DFT results

hexagonal AgCuCr2O4 [No. 187] / r2SCAN+U / energy above hull: 0.0 meV/atom / density: 6.16 g/cm³
monoclinic Ca2LaMoO6 [No. 14] / r2SCAN+U / energy above hull: 85 meV/atom / density: 4.95 g/cm³
tetragonal Bi2Cu2HfO4S2 [No. 139] / r2SCAN meta-GGA / energy above hull: 50 meV/atom / cohesive energy: 4.81 eV/atom / density: 8.89 g/cm³ / formation energy with spin-orbit coupling: -1.459 eV/atom
monoclinic Ca3Ga2N4 [No. 15] / r2SCAN meta-GGA / energy above hull: 0.0 meV/atom / cohesive energy: 4.39 eV/atom / density: 4.27 g/cm³ [experiment: density 4.211 g/cm³ (α, monoclinic, X-ray density)]
C22H14F2 [P-1] / r2SCAN+rVV10 / energy above hull: 194 meV/atom / cohesive energy: 5.46 eV/atom / density: 1.44 g/cm³
monoclinic AlCl4 [No. 12] / r2SCAN+rVV10 / energy above hull: 33 meV/atom / cohesive energy: 3.29 eV/atom / density: 2.11 g/cm³
SnSe2 [R-3m] / r2SCAN+rVV10 / energy above hull: 6 meV/atom / cohesive energy: 3.39 eV/atom / density: 5.72 g/cm³ / formation energy with spin-orbit coupling: -0.433 eV/atom [experiment: SnSe2 (P-3m1): cohesive energy 3.03 eV per atom (heats of formation), formation enthalpy -120 kJ/mol, or -0.43 eV/atom (298 K, thermochemical tables); SnSe2 (trigonal, P-3m1): density 6.01 g/cm³]
monoclinic Sr2N2Cl [No. 15] / r2SCAN meta-GGA / energy above hull: 15 meV/atom / cohesive energy: 4.27 eV/atom / density: 3.96 g/cm³
tetragonal CuZn2F6 [No. 136] / r2SCAN+U / energy above hull: 12 meV/atom / density: 5.00 g/cm³
orthorhombic Pb5Zr3Ti2O15 [No. 35] / r2SCAN meta-GGA / energy above hull: 31 meV/atom / cohesive energy: 5.96 eV/atom / density: 7.83 g/cm³ / formation energy with spin-orbit coupling: -2.569 eV/atom
GdAg2FeO4 [P-3m1] / r2SCAN+U / energy above hull: 146 meV/atom / density: 6.86 g/cm³
monoclinic Ba4RhNBr2 [No. 10] / r2SCAN+rVV10 / energy above hull: 10 meV/atom / cohesive energy: 4.10 eV/atom / density: 5.46 g/cm³
Cs2NaInAt6 [Fm-3m] / r2SCAN+rVV10 / energy above hull: 49 meV/atom / density: 5.95 g/cm³ / formation energy with spin-orbit coupling: -0.961 eV/atom / states at Fermi level with spin-orbit coupling: 0.03 per eV per atom
CrSnGeO6 [P42nm] / r2SCAN+U / energy above hull: 61 meV/atom / density: 6.10 g/cm³ / formation energy with spin-orbit coupling: -1.924 eV/atom
monoclinic Bi2SbS4Cl [No. 12] / r2SCAN+rVV10 / energy above hull: 24 meV/atom / cohesive energy: 3.22 eV/atom / density: 6.13 g/cm³ / formation energy with spin-orbit coupling: -0.444 eV/atom
triclinic C2H12F6N2O6P2U2 [No. 2] / r2SCAN+rVV10 / energy above hull: 40 meV/atom / cohesive energy: 4.74 eV/atom / density: 4.30 g/cm³ / formation energy with spin-orbit coupling: -1.784 eV/atom
Cs4Pd(PO4)2 [P-1] / r2SCAN meta-GGA / energy above hull: 0.0 meV/atom / cohesive energy: 4.60 eV/atom / density: 4.33 g/cm³
TlNp2Cl7 [C2/m] / r2SCAN+U / energy above hull: 73 meV/atom / density: 4.62 g/cm³
spinel MnCr2O4 / r2SCAN+U / energy above hull: 0.0 meV/atom / density: 4.91 g/cm³ [experiment: density 4.952 g/cm³ (spinel, X-ray)]
tetragonal Ba2SeS [No. 141] / r2SCAN+rVV10 / energy above hull: 7 meV/atom / cohesive energy: 4.97 eV/atom / density: 4.66 g/cm³
beta-K2SO4-type Cs2SeO4 / r2SCAN meta-GGA / energy above hull: 0.0 meV/atom / cohesive energy: 3.74 eV/atom / density: 4.44 g/cm³ [experiment: density 4.4528 g/cm³ (293 K)]
orthorhombic Ac2NI2Cl [No. 72] / r2SCAN+rVV10 / energy above hull: 0.0 meV/atom / cohesive energy: 4.94 eV/atom / density: 6.90 g/cm³ / formation energy with spin-orbit coupling: -2.144 eV/atom
orthorhombic SrCaGe [No. 62] / r2SCAN meta-GGA / energy above hull: 0.0 meV/atom / cohesive energy: 3.31 eV/atom / density: 3.63 g/cm³
orthorhombic CsPaMoO6 [No. 74] / r2SCAN meta-GGA / energy above hull: 78 meV/atom / cohesive energy: 6.10 eV/atom / density: 5.78 g/cm³ / formation energy with spin-orbit coupling: -2.808 eV/atom